Within DFT (r2SCAN), chromium diantimonide (Pnnm) is found to have a G-modulus of 45.9 GPa, a modulus of elasticity in tension of 112 GPa, a Poisson's ratio ν of 0.22, a density of 6.98 g/cm3, a bulk modulus −V(∂P/∂V) of 66.7 GPa and a universal anisotropic index of 0.41. Measurements on it find a density of 7.24 g/cm³ (loellingite). Measurements on CrSb2 (I4/mcm) find a bulk modulus of 77 GPa (synchrotron powder XRD in a diamond anvil cell).
CuAl2AsSe2 (I-4m2) was studied in DFT (r2SCAN), where its bulk modulus B equals 73 GPa.
Within DFT (r2SCAN), zirconium silicon telluride (P4/nmm) is found to have a superconducting Tc (mu* = 0.10) of 0.00 K and a superconducting Tc (mu* = 0.16) of 0.00 K.
Within DFT (r2SCAN), the 121Sb Mössbauer spectrum of Sc₂PdPtSb₂ (Pm) is found to have a ⟨δ⟩ relative to InSb of 2.03 mm/s.
The (110) surface of Ca₅Zn₄Ga (P4/mmm) (10.2 Å thick film) was studied in N12 (remark: doubtful: it includes the strain energy of another functional's geometry), where its E_surf equals 0.77 J/m^2.
CuZnSnO₄ (Imma) was studied in r2SCAN+U, where its calculated minimum direct band gap equals 1.78 eV and its calculated band gap with SOC equals 1.78 eV.
Within DFT (r2SCAN), V₄CdO₁₀ (Amm2) (uniaxial strain ε = -0.75% along [001]) is found to have an average DOS within approximately ±0.4 eV of the Fermi level of 0.207 states/eV per atom, a degree of spin polarisation around EF of 88.13 %, a highest spin moment of any atom of 0.698 Bohr magnetons, an energy relative to the unstrained structure of 0.155 meV per atom and an axial stress under uniaxial loading (tensile positive) of -0.410 GPa.
Sc₄Rh₇Ge₆ (Im-3m) was studied in DFT (r2SCAN), where its ωp equals 2.9 eV, its rms Fermi velocity equals 0.32 ×10⁶ m/s, its Allen–Dynes logarithmically averaged phonon energy equals 19 meV, its λ-weighted rms phonon frequency √⟨ω²⟩ equals 21 meV, its product λ⟨ω²⟩ of electron-phonon coupling strength and mean-square phonon energy equals 130 meV² and its λ-weighted median phonon energy equals 19 meV.